[a learned potential, on a structure that the potential relaxed and DFT didn't] GaCu₂₃BiAs₇S₃₂ (P4̄2m): MLIP-relaxed volume (no DFT relaxation) = 18.45 Å³ per atom, formation energy from a machine-learning potential on its own relaxed structure without DFT relaxation = -0.270 eV atom⁻¹, MLP-predicted formation energy with respect to competing phases for a structure relaxed by the MLP only, without DFT = 58 meV per atom
[a learned potential, on a structure that the potential relaxed and DFT didn't] Sc₇GeN₅ (P4mm): MLIP-relaxed volume (no DFT relaxation) = 13.67 Å³ per atom, formation energy from a machine-learning potential on its own relaxed structure without DFT relaxation = -1.640 eV atom⁻¹, MLP-predicted formation energy with respect to competing phases for a structure relaxed by the MLP only, without DFT = 180 meV per atom
[a learned potential, on a structure that the potential relaxed and DFT didn't] Mg2Fe7Zn3Al8 (P4/mmm): MLIP-relaxed volume (no DFT relaxation) = 13.21 Å³ per atom, formation energy from a machine-learning potential on its own relaxed structure without DFT relaxation = -0.174 eV atom⁻¹, MLP-predicted formation energy with respect to competing phases for a structure relaxed by the MLP only, without DFT = 52 meV per atom
[a learned potential, on a structure that the potential relaxed and DFT didn't] FeB2 (Pmmn): MLIP-relaxed volume (no DFT relaxation) = 7.66 Å³ per atom, formation energy from a machine-learning potential on its own relaxed structure without DFT relaxation = -0.143 eV atom⁻¹, MLP-predicted formation energy with respect to competing phases for a structure relaxed by the MLP only, without DFT = 50 meV per atom; vs observed: FeB2 (P6/mmm): volume 8.12 Å³/atom (diffraction)